Calculated properties

According to HSE06, RuPt [No. 166] has a calculated band gap of 0.00 eV.
At the HSE06 level, Ca2Au8Sn [No. 12] shows a calculated band gap of 0.00 eV.
According to HSE06, Ti3C [No. 62] has a calculated band gap of 0.00 eV.
According to r²SCAN+rVV10, HfReSe3Te [P3m1] has a calculated band gap of 0.00 eV.
At the HSE06 level, Zr2Si2TeS [No. 99] shows a calculated band gap of 0.00 eV.
At the HSE06 level, CaAl4Se7 [No. 31] shows a calculated band gap of 3.56 eV.
At the r2SCAN level, YAlGe [Cmcm] shows a calculated band gap of 0.00 eV.
At the GW (G0W0@HSE06) level, a nanosheet of gray As [No. 166] (2L) shows a calculated band gap of 2.11 eV. As measured, bulk As (Cmce) has a band gap of 0.29 eV (quoted from a scanning tunnelling study).
According to r²SCAN+U, Lu2Cu6ScIn3O12 [P-31m] has a calculated band gap of 1.34 eV.
According to PBEsol+D3(BJ), SnCdZnSe3 [Imm2] has a calculated band gap of 0.54 eV.
According to HSE06, Rb3Nd2TbTe6 [No. 12] (remark: 4f levels left out) has a calculated band gap of 1.91 eV.
According to HSE06+D3, La4FeSb2S10 [No. 57] has a calculated band gap of 2.01 eV. In experiments on La4FeSb2S10 (phase not stated), the optical gap is 1.0 eV.
According to r2SCAN, Na4Y3CrS8 [No. 166] has a calculated band gap of 1.65 eV.
According to HSE06, RbCdBO3 [P213] has a calculated band gap of 3.37 eV.
At the HSE06 level, ZnBe2Se3 [Cmc21] shows a calculated band gap of 3.95 eV.
According to HSE06, CaCuMg30O32 [No. 123] has a calculated band gap of 3.69 eV.